Calculated properties

Ge2PtS2Te2 [C2/m], sheet, 1 layer; HSE06+D3; calculated bandgap energy 1.54 eV
LaOS [Cmce]; HSE06; calculated bandgap energy 2.50 eV [observed: optical gap 2.56 eV (the onset of absorption within the sulphur pairs, at an unstated temperature, by diffuse reflectance, on a powder)]
Ca1 Lu2 O4 [Cmcm, #63]; HSE06; calculated bandgap energy 4.76 eV
Ta3AsSe3 [P63/m]; HSE06; calculated bandgap energy 0.00 eV
La2EuCaMg2 [I4/mmm]; HSE06; calculated bandgap energy 0.00 eV
DyCu2Si2 [I4/mmm]; r²SCAN (remark: 4f levels left out); calculated bandgap energy 0.00 eV
C4 Hf2 Sn1 Ti1 [P3m1, #156]; HSE06; calculated bandgap energy 1.72 eV
Ge1 In1 O3 [C2/c, #15]; HSE06; calculated bandgap energy 2.87 eV
Cu1 La6 Sb2 [P-62m, #189]; r2SCAN+rVV10; calculated bandgap energy 0.00 eV
Au2 In1 Pd1 [P4/mmm, #123]; PBEsol+SOC; calculated bandgap energy 0.00 eV
VO(AsO4) [Cc]; r²SCAN; calculated bandgap energy 2.33 eV
Ba2 Np1 Rb3 Te6 [C2/m, #12]; HSE06; calculated bandgap energy 0.58 eV